crystal & space group & case & theory & remark & result & lab value \\
\hline
Zr5Ag & P4/mmm & - & r²SCAN & - & unscreened Drude plasma energy 3.77 eV; minimum Drude plasma frequency over polarization directions 2.90 eV; ħω of the lowest plasmon 15.80 eV; quasi-static Q_LSPR (−ε1/ε2) at 633 nm 0.37; solar-weighted absorptance of an optically thick sample 36 %; daylight transmittance of a 10 nm film 23 % & - \\
MnAl6Pb2 & P-62m & - & r²SCAN & - & magnetization M 0.12 Bohr magnetons per atom & - \\
Rh3Zn8 & C2/m & - & r²SCAN & - & formation energy -0.35 eV atom⁻¹ & - \\
MnIrS3 & R-3 & - & r²SCAN & - & μ0M 0.54 T; DOS spin polarization at EF 100 % & - \\
CaCrMnC2 & I-4m2 & - & r²SCAN & - & largest on-site spin moment (sphere-integrated) 2.14 Bohr magnetons & - \\
Ca5Sb2As2 & Cmce & - & r²SCAN + spin-orbit coupling & - & SOC-induced valence-band spin splitting 0.00 meV; spin-splitting parameter α of the valence band 0.00 eV Å; conduction band spin-splitting energy 0.00 meV; CB spin-splitting coefficient α 0.00 eV Å & - \\
CBrN & P4/nmm & under 1 GPa & HSE06+D3 & without LO-TO splitting & top zone-centre optical mode 2333 cm-1 & CBrN (Pmmn) at ambient pressure: highest zone-centre phonon = 2190 cm⁻¹ (polycrystal, 78 K, Raman) \\
La2MgS4 & I-42d & - & r²SCAN & - & energy above the convex hull 99 meV per atom; cohesive energy Ec 5.23 eV atom⁻¹; calculated density 4.41 g/cm^3 & - \\
Zr2MnFe & P4/mmm & - & r²SCAN & - & interband contribution to ε2 at 3 eV 15; interband contribution to ε2 at 5 eV 10 & - \\
InAlPAs & Pmm2 & - & r²SCAN & - & unit-cell edge length a 4.071 Å; b 4.098 Å; c-axis length 5.792 Å; calculated density 4.257 g/cm^3; average nearest-neighbor distance 2.455 Å; shortest In–neighbor distance in the first coordination shell 2.553 Å & - \\
CsSrNbSe4 & P2_1/m & - & r²SCAN+rVV10 & - & electron effective mass mn* (density of states) 1.8 m_e; NC (300 K) 6.1e+19 cm^-3; energy separation between the two lowest conduction bands 0.22 eV; hole effective mass 1.1 m_e; valence-band density-of-states effective mass 2.8 m_e; Nv at 300 K 1.2e+20 cm^-3 & - \\
SrLuCuS3 & Cmcm & sulfur vacancy, 8f (0, 0.37, 0.56) & r²SCAN with HSE06 band edges & further charges may be stable & (+/2+) CTL above the VBM 1.10 eV; (+/2+) CTL below the CBM 1.17 eV; (0/+) CTL above the VBM 1.36 eV; donor ionization energy (0/+) 0.90 eV & - \\
Y4Sn2Ge & C2/m & - & r²SCAN & - & ρ × λ (worst axis) 51.0 ×10⁻¹⁶ Ω m²; current spin polarisation P 55 % & - \\
K2TlCrCl8 & P2/m & - & r²SCAN+U+rVV10 & - & μ0M 0.11 T & - \\
BaTiPt & P4/nmm & (100) surface, 11.3 Å film & r²SCAN & - & surface energy 1.01 J/m2 & - \\
TaRh2 & I4_1/amd & - & r²SCAN & - & real permittivity ε′ at 633 nm 10; imaginary part of the relative permittivity at 633 nm 43 & - \\
Al2Te5 & Cmc21 & - & r²SCAN and r²SCAN+rVV10 & - & high-frequency relative permittivity 10.6; ionic dielectric constant 20.2; RI 3.26; optical anisotropy Δn 1.139; R (below Eg) 0.281; electronic polarisability 41.9 Å³ per formula unit & - \\
CuSnAs2 & Pmn2_1 & - & r²SCAN & - & spectral reflectance R(λ) at 450 nm 37 %; spectral reflectance R(λ) at 550 nm 37 %; spectral reflectance R(λ) at 633 nm 40 %; spectral reflectance R(λ) at 650 nm 41 % & - \\
NdPt5 & P6/mmm & - & r²SCAN & - & lightness in the CIE L*a*b* color space 84; color coordinate a* -3; b* coordinate in CIELAB colour space 5; C* (CIELAB color) 6 & - \\
Y3In5O12 & Ia-3d & - & r²SCAN & - & V/N 13.7 Å3/atom & - \\
gallium monophosphide & - & migration of the zirconium interstitial, zinc-blende, net charge 0, unpaired electrons: 2 & RPA+ on r²SCAN's orbitals & r2SCAN's gap at that k-point is only 0.49 eV in one structure, and the RPA is unsure at small gaps & migration energy for three-dimensional diffusion 1.57 eV & - \\
HfTi3As4 & P3m1 & - & r²SCAN & - & computed band gap Eg 0.00 eV & - \\
Zr2Co2Al & P4/mbm & - & r²SCAN & - & V/N 16.4 Å3/atom & - \\
Sr2Pd3GaSn4 & P-4m2 & 119Sn Mössbauer spectrum & r²SCAN & - & mean isomer shift δ with respect to CaSnO3 or SnO2 1.88 mm/s & - \\